MgZnO2 (space group C2/m), -3% uniaxial strain along [010] by HSE → theoretical smallest direct gap 4.324 eV [lab value: MgZnO2 (alloy, P63mc): band gap 4.5 eV (film)]
Ni2RuRh (space group I-4m2) by r²SCAN → width of hyperbolic range 0.00 eV, mean interband ε2 from 800 to 2500 nm 86
BaCuIn4 (space group Pmma) by r²SCAN → formation energy -0.32 eV per atom
CsVBr6 (space group F-43m) by DFT-LDA → volume 29.9 Å³ per atom
Li2CdSi (space group F-43m) by r2SCAN+rVV10 → formation energy -0.23 eV per atom
rock-salt ZnO (space group Fm-3m), +0.75% biaxial strain in the (110) plane by PBEsol on HSE06 bands with spin–orbit coupling → electron mobility at 300 K (mean over directions) 402.9 cm²/(V s), electron mobility at 300 K (in the strained plane, on average) 400.6 cm²/(V s), electron mobility at 300 K (normal to the strained plane) 407.3 cm²/(V s) [lab value: ZnO (P63mc): electron mobility 190 cm²/(V s) (single crystal, 9e+16 carriers per cm³, 298 K, Hall mobility, n-type, van der Pauw)]
NaTl2MoF6 (space group Fm-3m) by r2SCAN+U → vibrational free energy (50 K) 34 meV/atom, vibrational free energy (100 K) 28 meV/atom, vibrational free energy (200 K) 4 meV/atom, vibrational free energy (298 K) -30 meV/atom, vibrational free energy (600 K) -176 meV/atom, vibrational free energy (1000 K) -427 meV/atom
MoCoNi2 (space group Cmcm) by r²SCAN → log moment slope with log volume 4.44, hydrostatic bulk modulus 228 GPa
ScNbPd6 (space group P4/mmm), neutral vacancy on the Nb sublattice, 32-atom host supercell by GGA-PBEsol → density of states within about 0.4 eV of the Fermi level 0.542 states/eV per atom
CaTiS3 (space group Pnma), hole carriers by r2SCAN with spin–orbit coupling (remark: The undoped crystal's own electrons and holes change the coefficient by 10 μV/K or more up to 10¹⁸ per cm³ at 600 K and up to 10¹⁹ at 900 K, and the second set's often at heavier doping and lower temperature too. Those values, of which some even have their sign reversed, hang on the gap, and on giving electrons and holes the same relaxation time. r2SCAN usually makes a gap too narrow. HSE06 gives these bands a gap of 1.00 eV) → Seebeck coefficient at 600 K (doping 1e+18 per cm³) 364 μV/K, Seebeck coefficient at 600 K (doping 1e+19 per cm³) 330 μV/K, Seebeck coefficient at 600 K (doping 1e+20 per cm³) 177 μV/K, Seebeck coefficient at 600 K (doping 1e+21 per cm³) 89 μV/K
ordered Zr0.5Ti0.5O2 (space group I-4m2) by DFT-LDA → theoretical band gap 2.23 eV [lab value: Zr0.5Ti0.5O2 (alloy, Pbcn): band gap 3.65 eV (diffuse reflectance at room temperature)]
BiOCl(001)/CuInS2(110) interface by r2SCAN+rVV10 with HSE06 band edges → valence offset (film less substrate) -2.73 eV, conduction offset (film less substrate) -0.553 eV